{"formula": "cadmium telluride (CdTe)", "xc": "r²SCAN and r²SCAN+rVV10", "ion-clamped dielectric constant": 7.49, "lattice contribution to the permittivity ε_latt": 2.97, "refractive index": 2.74, "optical anisotropy Δn": 0.000, "normal-incidence reflectivity from ε∞": 0.216, "optical polarizability [Å³ per formula unit]": 11.3, "experimental value": "electronic permittivity 7.21, refractive index 2.8 (at 1060 nm, 298 K)"}
{"formula": "Hf1 Ni2 Ru4 Zn1", "sg": "Amm2, No. 38", "xc": "LDA", "N(E) within ~0.2 eV of EF [states/eV per atom]": 0.928}
{"formula": "cubic Sc3InN(100)/tetragonal Sr4As2O(001) interface", "xc": "r²SCAN+rVV10 with HSE06 band edges", "remark": "this method failed a lab check: a barrier's change between two metals on one substrate", "n-SBH [eV]": -0.0357, "p-SBH [eV]": 1.78}
{"formula": "Fe12 Ga5 Ge1 V6", "sg": "Cmmm, No. 65", "xc": "r2SCAN", "bulk modulus [GPa]": 160}